Calculated properties

Rb2NiPdF6 (rubidium nickel palladium fluoride) (P4/mmm, tetragonal) by r2SCAN linear response → magnon bandwidth by linear response 335 meV, Curie-Weiss temperature by linear response -626 K, magnon speed by linear response 68.7 km/s
IrAsTe (P2_13, cubic) by r2SCAN+D4 → net moment 0.0 μB/atom
Zn2SeTe (P-4m2), +3% uniaxial strain along [001], other dimensions held by DFT-PBEsol → hole mass (harmonic mean over directions) 0.171 m_e, energy relative to the unstrained cell 4.967 meV/atom, uniaxial stress, positive in tension 2.282 GPa
Co2AlSi2 (cobalt aluminum silicide) (P-3m1, trigonal), (11-20) surface plane, film 5.8 angstroms in thickness by DFT-PBEsol → work function 4.9 eV
zinc blende BeSe, -1.2% [110] uniaxial strain by MACE-MPA-0 (machine-learned potential) → energy relative to the unstrained cell 1.016 meV/atom, uniaxial stress, positive in tension -1.534 GPa
U3Ir4Ge4 (uranium iridium germanide) (P-4m2, tetragonal) by DFT-r2SCAN → density 13.86 g/cm³, energy above competing phases 58 meV/atom, cohesive energy 6.14 eV/atom, states at Fermi level 0.59 per eV per atom
Ba2SbTe (I4_1/amd, tetragonal), spin-restricted by DFT-r2SCAN → density 4.65 g/cm³, cohesive energy 3.72 eV/atom
NaCdSi (sodium cadmium silicide) (P4/nmm, tetragonal) by DFT-r2SCAN → energy of formation 0.1 eV/atom
Cd2AsBr (R3m), sheet, 1 layer by PBE+D3(BJ) → cleavage energy 0.3 J/m2
SnMoCl6 (tin molybdenum chloride) (P2, monoclinic) by r2SCAN+U+rVV10 → volume 27 Å³/atom
SrMgSb2 (strontium magnesium antimonide) (P4/nmm, tetragonal) by DFT-r2SCAN → net moment 0.0 μB/atom
Tl2Sn2Po3 (R-3m) by vdW-DF-cx → net moment 0.0 μB/atom
Fe3GaH (Pm-3m) by r2SCAN, from the Fermi surface → mean plasma frequency 5.47 eV
AlB2-type LuB2 (P6/mmm) by PET-OMAD-S (machine-learned potential) → volume 11 Å³/atom; vs expt.: volume = 11.26 Å³/atom (diffraction)
zinc-blende BP (F-43m) by PBEsol on HSE06 bands with spin–orbit coupling → electron mobility at 300 K (mean over directions) 1401 cm²/(V s), electron mobility at 300 K (in the strained plane, on average) 1401 cm²/(V s), electron mobility at 300 K (normal to the strained plane) 1401 cm²/(V s), hole mobility at 300 K (mean over directions) 1021 cm²/(V s), hole mobility at 300 K (in the strained plane, on average) 1021 cm²/(V s), hole mobility at 300 K (normal to the strained plane) 1021 cm²/(V s); vs expt.: electron mobility = 120 cm²/(V s) (zincblende, 300 K, drift mobility), hole mobility = 500 cm²/(V s) (adamantine, 300 K, Hall mobility)
BaNdO(BO3) (Pm, monoclinic) by DFT-r2SCAN → density 5.53 g/cm³